According to revPBE+D3, Sr2Si5N8 [Pmn2_1] has a cell volume per atom of 12 Å3/atom. At the rVV10 level, HfSSe [P3m1] shows a cell volume per atom of 24 Å3/atom. As measured, MoN (P63mc) has a volume of 10.01 Å³/atom (diffraction). At the r²SCAN+rVV10 level, δ1-MoN shows a cell volume per atom of 10 Å3/atom. At the r2SCAN level, Y8Zn [I4/mmm] shows a cell volume per atom of 31 Å3/atom. According to r2SCAN, Ag4Zn [I4/mmm] has a cell volume per atom of 17 Å3/atom. At the r²SCAN+rVV10 level, Pd5InSb [P4/mmm] shows a cell volume per atom of 17 Å3/atom. At the r2SCAN level, FeRh4CuAl2 [P4/mmm] shows a cell volume per atom of 13 Å3/atom. At the HSE06 level, KBaV2O6 [Fm-3m] shows a cell volume per atom of 11 Å3/atom. According to PBEsol, Mg5Pd3 [Cmmm] has a cell volume per atom of 17 Å3/atom. At the r2SCAN level, Ca2NiPd [Immm] shows a cell volume per atom of 21 Å3/atom. As measured, AlN (P63mc) at ambient pressure has a volume of 10.43 Å³/atom (diffraction). According to PET-MAD-S 1.6 (machine-learned potential), AlN [R3m] (external pressure of 5 GPa) has a cell volume per atom of 10 Å3/atom. At the PBEsol level, AlBNP [P3m1] shows a cell volume per atom of 11 Å3/atom. According to r2SCAN, Ca2Pd2Si [Immm] has a cell volume per atom of 21 Å3/atom. At the r2SCAN level, Fe3IrN [Pm-3m] (remark: doubtful) shows a cell volume per atom of 11 Å3/atom. Experimentally, unstrained MgTe (P63mc) has a volume of 33.00 Å³/atom (diffraction). At the PBEsol+D3(BJ)-ATM level, B3 MgTe ([001] axis strained uniaxially by +1%) shows a cell volume per atom of 32 Å3/atom. At the r2SCAN level, K3AsSe3 [P2_13] shows a cell volume per atom of 33 Å3/atom.